{"compound": "wurtzite zinc telluride", "system": "pressurized to 1.5 GPa", "method": "PBEsol", "mean atomic volume [A^3/atom]": 27, "experiment": "ZnTe (P63mc) at ambient pressure: volume = 27.59 Å³/atom (diffraction)"}
{"compound": "RuNi3Li2O8", "space_group": "Cm", "method": "r2SCAN+U", "mean atomic volume [A^3/atom]": 10}
{"compound": "RuSc6Te2", "space_group": "P-62m", "method": "r2SCAN", "mean atomic volume [A^3/atom]": 22}
{"compound": "L1₁-ordered CuPt", "system": "(0001) in-plane biaxial strain of +1%", "method": "r2SCAN", "mean atomic volume [A^3/atom]": 14}
{"compound": "Au2EuSi2", "space_group": "I4/mmm", "method": "r2SCAN", "mean atomic volume [A^3/atom]": 19, "experiment": "volume = 19.26 Å³/atom (diffraction)"}
{"compound": "YLiSb2", "space_group": "P4/nmm", "method": "r2SCAN+rVV10", "mean atomic volume [A^3/atom]": 24}
{"compound": "ZnHgSSe", "space_group": "P3m1", "method": "LDA", "mean atomic volume [A^3/atom]": 23}
{"compound": "AlBP2", "space_group": "P-4m2", "system": "+1% [100] uniaxial strain", "method": "PET-OMAD-S (machine-learned potential)", "mean atomic volume [A^3/atom]": 16}
{"compound": "Sr2ClF3", "space_group": "Pn-3m", "method": "PET-OMAD-S (machine-learned potential)", "mean atomic volume [A^3/atom]": 19}
{"compound": "V3ScNaO5", "space_group": "Pmc2_1", "method": "r2SCAN+U", "mean atomic volume [A^3/atom]": 11}
{"compound": "TiCa2O4", "space_group": "Fd-3m", "method": "r2SCAN", "mean atomic volume [A^3/atom]": 13}
{"compound": "RhNaK2F6", "space_group": "Fm-3m", "method": "PET-OMat-S (machine-learned potential)", "mean atomic volume [A^3/atom]": 15, "experiment": "volume = 14.62 Å³/atom (diffraction)"}
{"compound": "HfTa2C3", "space_group": "I4/mmm", "method": "LDA", "mean atomic volume [A^3/atom]": 11}
{"compound": "CsAu", "space_group": "Pm-3m", "system": "-0.5% biaxial strain in the (001) plane", "method": "PBEsol", "mean atomic volume [A^3/atom]": 36, "experiment": "unstrained CsAu (Pm-3m): volume = 38.60 Å³/atom (293 K, diffraction)"}
{"compound": "BaTlO2Br", "space_group": "P4mm", "method": "r2SCANh", "mean atomic volume [A^3/atom]": 24}
{"compound": "Al2Y3C3N", "space_group": "R3m", "method": "PBEsol", "mean atomic volume [A^3/atom]": 14}
{"compound": "D03 W3Ta", "method": "LDA", "mean atomic volume [A^3/atom]": 16}
{"compound": "infinite-layer CuCaO2", "method": "PET-OMat-S (machine-learned potential)", "mean atomic volume [A^3/atom]": 12}
{"compound": "magnesium oxide", "system": "(001) in-plane biaxial strain of -0.5%", "method": "PBEsol", "mean atomic volume [A^3/atom]": 9, "experiment": "unstrained MgO (Fm-3m): volume = 9.34 Å³/atom (296 K, diffraction)"}
{"compound": "beta-lithium antimonide", "method": "CHGNet 0.3.0 (machine-learned potential)", "mean atomic volume [A^3/atom]": 18, "experiment": "volume = 17.64 Å³/atom (diffraction)"}
{"compound": "Sc3AlN4", "space_group": "I4/mmm", "system": "-0.5% biaxial strain in the (001) plane", "method": "MACE-MPA-0 (machine-learned potential)", "mean atomic volume [A^3/atom]": 11}
{"compound": "hexagonal lithium peroxide", "method": "revPBE+D3", "mean atomic volume [A^3/atom]": 8, "experiment": "volume = 8.37 Å³/atom (diffraction)"}
{"compound": "fluorite-type Sn2Pt", "space_group": "Fm-3m", "method": "PBEsol", "mean atomic volume [A^3/atom]": 22, "experiment": "volume = 22.19 Å³/atom (diffraction)"}
{"compound": "antifluorite rubidium sulfide", "method": "PBEsol", "mean atomic volume [A^3/atom]": 37, "experiment": "volume = 37.31 Å³/atom (diffraction)"}